We ran r²SCAN on Sr7S2Br10 (No. 6) and found that its net spin moment is 0.00 μB/atom.
We ran r²SCAN on HfMn2 intermetallic (No. 194) (no spin) and found that its heat of formation is 0.05 eV per atom. Measurements on HfMn2 (P63/mmc) find a formation enthalpy of -60.9 kJ/mol (powder, high-temperature direct synthesis calorimetry).
When AgAuCl4 (I-4) is calculated with HSE, the computed energy band gap is 1.97 eV.
When ordered Hf0.5Ti0.5Cl (No. 160) (wavelength: 633, thickness: 10) is calculated with r²SCAN, the solar absorptivity of a planar surface is 64 %, the light transmittance τv of a layer of thickness 10 nm under daylight illumination is 35 %, the hyperbolic bandwidth is 0.00 eV and the ΔR between polarizations at 633 nm is 2 points.
When cesium hexafluoronickelate(IV) (No. 225) is calculated with GGA-PBEsol, the lowest Γ-point phonon frequency excluding acoustic modes (imaginary reported as negative) is 61.43 1/cm.
We ran r2SCAN+rVV10 on the cesium palladium aluminum telluride CsPd5AlTe2 (No. 123) and found that its computed energy band gap is 0.00 eV.
We ran HSE on lanthanum lutetium oxide (No. 12) and found that its computed energy band gap is 5.41 eV. As measured, LaLuO3 (Pnma) has an optical gap of 5.6 eV (at an unstated temperature, on a single crystal).
When a two-dimensional structure of TaAsBr (No. 160) (1 layer) is calculated with PBE+D3(BJ), the heat of formation is -0.26 eV per atom.